When CuTiS2 [No. 160] is calculated with HSE06, the sizes of the largest moments within atomic spheres (Ti) is 0.68 μB. When Ta2Te3S [No. 187] is calculated with HSE06, the sizes of the largest moments within atomic spheres (Ta) is 0.41 μB. When BaAgPb2F8 [No. 2] is calculated with HSE06, the sizes of the largest moments within atomic spheres (Ag) is 0.61 μB. When MgMn3CrO8 [No. 8] is calculated with HSE06, the sizes of the largest moments within atomic spheres (Mn) is 3.33 μB and the sizes of the largest moments within atomic spheres (Cr) is 2.44 μB. When Cu2MoO5 [C2/m] is calculated with HSE06, the sizes of the largest moments within atomic spheres (Cu) is 0.74 μB and the sizes of the largest moments within atomic spheres (O) is 0.17 μB. We ran HSE06 on CdI2-type MnI2 and found that its sizes of the largest moments within atomic spheres (Mn) is 4.63 μB. In experiments on it, the ordered moment is 4.6 μB (hexagonal, for Mn, neutron diffraction). When Hg3CrO2F6 [No. 12] is calculated with HSE06, the sizes of the largest moments within atomic spheres (Cr) is 1.64 μB. We ran HSE06 on LiSrMoF6 [No. 149] and found that its sizes of the largest moments within atomic spheres (Mo) is 1.75 μB. When TlPb2OsO6 [P21/c] is calculated with HSE06, the sizes of the largest moments within atomic spheres (Os) is 0.52 μB. We ran HSE06 on beta2-Na2UF6 and found that its sizes of the largest moments within atomic spheres (U) is 1.68 μB. We ran HSE06 on In2VBr6 [No. 146] and found that its sizes of the largest moments within atomic spheres (V) is 2.57 μB. We ran HSE06 on Cu6PaO8Cl [No. 225] and found that its sizes of the largest moments within atomic spheres (Cu) is 0.72 μB. When MnGe2O6 [No. 136] is calculated with HSE06, the sizes of the largest moments within atomic spheres (Mn) is 2.62 μB. When Pb2NiPuO8 [No. 65] is calculated with HSE06, the sizes of the largest moments within atomic spheres (Pu) is 2.14 μB, the sizes of the largest moments within atomic spheres (Ni) is 1.73 μB and the sizes of the largest moments within atomic spheres (O) is 0.16 μB. When NaBiNiO4 [No. 74] is calculated with HSE06, the sizes of the largest moments within atomic spheres (Ni) is 1.73 μB. When CrH2P3O10 [No. 14] is calculated with HSE06, the sizes of the largest moments within atomic spheres (Cr) is 2.44 μB. We ran HSE06 on Fr2RbCoF6 [No. 71] and found that its sizes of the largest moments within atomic spheres (Co) is 3.22 μB and its sizes of the largest moments within atomic spheres (F) is 0.10 μB. We ran HSE06 on ZnFeO(AsO4) [P212121] and found that its sizes of the largest moments within atomic spheres (Fe) is 3.93 μB. We ran HSE06 on ZnCoPu2O8 [Cmmm] and found that its sizes of the largest moments within atomic spheres (Co) is 2.55 μB, its sizes of the largest moments within atomic spheres (Pu) is 2.00 μB and its sizes of the largest moments within atomic spheres (O) is 0.12 μB. We ran HSE06 on NaNiInCl6 [No. 163] and found that its sizes of the largest moments within atomic spheres (Ni) is 1.70 μB. We ran HSE06 on C10H16CoO10 [No. 2] and found that its sizes of the largest moments within atomic spheres (Co) is 2.64 μB. When RbHgRu2O8 [No. 12] is calculated with HSE06, the sizes of the largest moments within atomic spheres (Ru) is 0.55 μB and the sizes of the largest moments within atomic spheres (O) is 0.21 μB. When Sr2CoO3Cl [No. 11] is calculated with HSE06, the sizes of the largest moments within atomic spheres (Co) is 2.88 μB and the sizes of the largest moments within atomic spheres (O) is 0.26 μB. As measured, Sr2CoO3Cl (P4/nmm) has an ordered moment of 2.82 μB (for Co, at 3 K, by neutron diffraction, on a powder). We ran HSE06 on MnScInF6 [No. 149] and found that its sizes of the largest moments within atomic spheres (Mn) is 4.29 μB. When CdCoPu2O8 [No. 65] is calculated with HSE06, the sizes of the largest moments within atomic spheres (Co) is 2.60 μB, the sizes of the largest moments within atomic spheres (Pu) is 2.02 μB and the sizes of the largest moments within atomic spheres (O) is 0.13 μB. We ran HSE06 on Ba3Fe2TiO8 [No. 40] and found that its sizes of the largest moments within atomic spheres (Fe) is 3.79 μB and its sizes of the largest moments within atomic spheres (O) is 0.18 μB. When Ag2HfTi2S6 [No. 162] is calculated with HSE06, the sizes of the largest moments within atomic spheres (Ti) is 0.76 μB. When YFeF6 [No. 12] is calculated with HSE06, the sizes of the largest moments within atomic spheres (Fe) is 4.11 μB. We ran HSE06 on Li4AlCrO6 [No. 5] and found that its sizes of the largest moments within atomic spheres (Cr) is 0.95 μB. When SrNiTi(PO4)3 [No. 146] is calculated with HSE06, the sizes of the largest moments within atomic spheres (Ni) is 1.69 μB. When CrV2O6 [No. 7] is calculated with HSE06, the sizes of the largest moments within atomic spheres (Cr) is 2.38 μB and the sizes of the largest moments within atomic spheres (V) is 0.79 μB. We ran HSE06 on Ba2FePdO6 [No. 225] and found that its sizes of the largest moments within atomic spheres (Fe) is 3.89 μB, its sizes of the largest moments within atomic spheres (Pd) is 0.26 μB and its sizes of the largest moments within atomic spheres (O) is 0.15 μB.